Computed values

Q: What does r²SCAN+D3(BJ) give for Sb (C2/m)?
A: The average volume per atom is 30.7 A^3/atom.
In the lab, Sb (R-3m) shows a volume of 29.96 Å³/atom (4 K, diffraction).

Task: estimate the r²SCAN+rVV10 result for C9H12F9OP (R3c).
Answer: valence-band separation Ev1 − Ev2 0.00 eV